[DFT-LDA] Cu (space group #225): volume = 11 Å³ per atom [experiment: volume = 11.81 Å³/atom (diffraction)]
[GFN1-xTB (tight binding)] graphite (C) (space group P63/mmc), +2.4% biaxial strain in the (0001) plane: volume = 9 Å³ per atom [experiment: unstrained C (P63/mmc): volume = 8.82 Å³/atom (diffraction)]
[GGA-PBE] cubic CdTe, biaxially strained by +1% in the (001) plane: volume = 36 Å³ per atom [experiment: unstrained CdTe (F-43m): volume = 34.01 Å³/atom (diffraction)]
[r²SCAN] WC-type ZrTe, -2.4% uniaxial strain parallel to [0001]: volume = 24 Å³ per atom [experiment: unstrained ZrTe (P-6m2): volume = 23.63 Å³/atom (diffraction)]
[GGA-PBE] TaSCl3 (space group Immm): volume = 31 Å³ per atom
[r²SCANh] ordered In0.2Al0.8P (space group #82): volume = 21 Å³ per atom
[r²SCAN] RbFe2F6 (space group I41): volume = 16 Å³ per atom [experiment: RbFe2F6 (Pnma): volume = 14.78 Å³/atom (296 K, diffraction)]
[PET-MAD-S 1.6+D3(BJ) (machine-learned potential)] CaZn2P2 (calcium zinc phosphide) (space group #164), under 5 GPa pressure: volume = 18 Å³ per atom [experiment: CaZn2P2 (P-3m1) at ambient pressure: volume = 19.31 Å³/atom (diffraction)]
[r²SCAN] Ra2LuNbO6 (space group R-3m): volume = 15 Å³ per atom
[r²SCAN] RhSbP (space group #14): volume = 18 Å³ per atom
[r²SCAN] VCrB4 (vanadium chromium boride) (space group #166): volume = 8 Å³ per atom
[r²SCAN] Pt2CdZn (space group I4/mmm): volume = 16 Å³ per atom [experiment: Pt2CdZn (P4/mmm): volume = 15.22 Å³/atom (diffraction)]